DFT results

1. rhombohedral Sr₉As₄S₁₅ (space group #160): r2SCAN meta-GGA (remark: signs depend on the cell's orientation) second-harmonic coefficient (d33) -28.7 pm/V, second-harmonic coefficient (d31) -3.75 pm/V, second-harmonic coefficient (d22) 0.77 pm/V
2. orthorhombic K₂HgSnTe₂Se₂ (space group #42): r2SCAN+rVV10 shifted to the HSE06 gap refractive index at long wavelengths 2.68, electronic permittivity 7.17, refractive index at 589 nm 3.11, birefringence at long wavelengths 0.486, birefringence at 589 nm 0.798, onset of direct absorption at 1 per μm 1.89 eV
3. pyrite-type zinc diselenide: r2SCAN meta-GGA mean phonon frequency (Zn) 103 cm-1, mean phonon frequency (Se) 149 cm-1
4. cubic Cs₄RbZn₃F₁₂ (space group #229): HSE06 hybrid DFT computed gap of one spin 7.70 eV
5. Ti2NiAl (space group I4/mmm): r2SCAN meta-GGA formation energy -0.44 eV/atom
6. tetragonal Ti₂CrNiRh₂Al₂ (space group #115): r2SCAN meta-GGA magnetisation 0.12 T, spin polarisation at Fermi level -11 %
7. Zn (space group R-3m): r2SCAN meta-GGA permittivity at 633 nm (ε1) -9.5, permittivity at 633 nm (ε2) 53
8. tetragonal Sr₄Ir₄AlCdSi₂ (space group #107): GGA-PBEsol bulk modulus 49 GPa
9. trigonal Ge₅Si₇ (space group #156): PET-OMAD-S (machine-learned potential) lowest optical phonon at the zone centre (negative if imaginary) 45.38 cm⁻¹, mean lattice thermal conductivity at 300 K 38.70 W/(m K), lattice thermal conductivity across the c axis at 300 K 44.78 W/(m K), lattice thermal conductivity along the c axis at 300 K 26.52 W/(m K), mean lattice thermal conductivity at 300 K with a single isotope of each element 44.08 W/(m K)
10. rhombohedral AgTaWO₆ (space group #146): r2SCAN meta-GGA strongest Raman line 209 cm-1, strongest Raman line percent of area 23, strongest Raman line efficiency 4500 ×10⁻⁹ per cm per sr, total Raman efficiency 19000 ×10⁻⁹ per cm per sr, mean electronic permittivity 5.71
11. K3SeBrF6 (space group P4/mbm): r2SCAN shifted to the HSE06 gap refractive index at long wavelengths 1.59, electronic permittivity 2.54, refractive index at 589 nm 1.62, birefringence at long wavelengths 0.019, birefringence at 589 nm 0.019, Abbe number 35
12. Co2AlSi2 (space group P-3m1): r2SCAN meta-GGA plasma frequency 4.50 eV, rms Fermi velocity 5.76 ×10⁵ m/s, resistivity times mean free path 14.2 ×10⁻¹⁶ Ω m², lowest plasma frequency 3.73 eV, highest plasma frequency 4.84 eV, resistivity times mean free path along best axis 12.0 ×10⁻¹⁶ Ω m²
13. langasite-type Sr₃Fe₃Si₂SbO₁₄, spins parallel: GGA-PBEsol largest spin moment on one atom 3.567 μB; vs expt.: Sr3Fe3Si2SbO14 (P321): ordered moment = 4.31 μB (for Fe, 1.8 K, neutron powder diffraction)
14. tetragonal Ni₂CuAl (space group #123): r2SCAN meta-GGA plasma energy 4.1 eV, root mean square Fermi speed 0.58 ×10⁶ m/s, states of both spins at Fermi level 0.21 per eV per atom, electron phonon coupling lambda 0.11, transport electron phonon coupling 0.14, phonon energy below which half of the transport coupling lies 19 meV
15. monoclinic ZrMoO₄ (space group #12): r2SCAN+U electron density of states mass 5.2 m_e, effective density of conduction states at 300 K 3e+20 per cm³, distance to the next conduction band of its spin 0.95 eV, hole mass 2.7 m_e, hole density of states mass 5.2 m_e, effective density of valence states at 300 K 3e+20 per cm³
16. monoclinic Ba₂Ru₂As₂N (space group #12): r2SCAN meta-GGA permittivity at 633 nm (ε1) 1.6, permittivity at 633 nm (ε2) 12